Computed values

[r²SCAN+rVV10] Sr2SnO4 [P42/ncm]: bulk elastic modulus = 127 GPa [measured: Sr2SnO4 (I4/mmm): bulk modulus = 122 GPa (powder, synchrotron XRD in a diamond anvil cell)]
[r2SCAN meta-GGA] Ba2Au2SnAs [P-6m2]: bulk elastic modulus = 52 GPa
[r²SCAN+U] CaCuO2 [Cmcm]: bulk elastic modulus = 116 GPa [measured: CaCuO2 (P4/mmm): bulk modulus = 96 GPa]
[r2SCAN meta-GGA] Ni3Bi2S2 [C2/m]: bulk elastic modulus = 67 GPa
[r2SCAN meta-GGA] PdGeS [Pca21]: bulk elastic modulus = 118 GPa
[PET-OMat-S (machine-learned potential)] Y2ScInN4 [Fmmm]: bulk elastic modulus = 163 GPa
[r²SCAN+rVV10] Na3Bi (sodium bismuthide) [Fm-3m]: bulk elastic modulus = 22 GPa
[SevenNet-0 (machine-learned potential)] MgSc2HfO6 [R3]: bulk elastic modulus = 157 GPa
[PET-MAD-S 1.6 (machine-learned potential)] In6As2PSb3 [C2/m]: bulk elastic modulus = 58 GPa
[PET-OMat-S (machine-learned potential)] Nb2WCo4Ag [Pmmm]: bulk elastic modulus = 199 GPa
[r2SCAN meta-GGA] LaMgNiIn3 [Pmma]: bulk elastic modulus = 69 GPa
[r2SCAN meta-GGA] Th3B2C3 [P2/m]: bulk elastic modulus = 126 GPa
[r2SCAN meta-GGA] SrMg2MoN4 [Pmn21]: bulk elastic modulus = 105 GPa
[r²SCAN+rVV10] BiInS2 [P21/m]: bulk elastic modulus = 37 GPa
[r2SCAN meta-GGA] WMo3Re4 [C2]: bulk elastic modulus = 331 GPa
[DFT (PBEsol)] CsHBr2 [I4/mcm]: bulk elastic modulus = 11 GPa
[r2SCAN meta-GGA] BiScO3 [C2/c]: bulk elastic modulus = 98 GPa
[r2SCAN meta-GGA] MnCo5Al4 [P4/mmm]: bulk elastic modulus = 183 GPa
[r2SCAN meta-GGA] MgZnSi [Pnma]: bulk elastic modulus = 77 GPa
[r²SCAN+rVV10] La5Te4I [R-3m]: bulk elastic modulus = 58 GPa
[r2SCAN meta-GGA] La2Al17 [R-3m]: bulk elastic modulus = 81 GPa
[r2SCAN meta-GGA] Nb3Au2 [I4/mmm]: bulk elastic modulus = 188 GPa
[MACE-MPA-0+D3(BJ) (machine-learned potential)] Bi3SbSi2O10 [P1] (remark: doubtful: the cell is unstable against strain in DFT): bulk elastic modulus = 73 GPa
[r2SCAN meta-GGA] La2RhGa [P21/m]: bulk elastic modulus = 55 GPa
[r2SCAN meta-GGA] K3GeTe3 [C2/m]: bulk elastic modulus = 15 GPa
[r²SCAN+rVV10] ordered Zr0.5Ti0.5S2 [C2/m]: bulk elastic modulus = 40 GPa
[r2SCAN meta-GGA] ordered Ta0.75Nb0.25Pd2 [Immm]: bulk elastic modulus = 221 GPa
[r2SCAN meta-GGA] eringaite (calcium scandium silicate): bulk elastic modulus = 144 GPa
[r²SCAN+U] Y2V2O7 [P-1]: bulk elastic modulus = 114 GPa
[r²SCAN+rVV10] InSb2Se3 [P-1]: bulk elastic modulus = 34 GPa
[r2SCAN meta-GGA] NiRu3Ga4 [Pmmm]: bulk elastic modulus = 211 GPa
[r²SCAN+U] PbFe2(P2O7)2 [P-1]: bulk elastic modulus = 79 GPa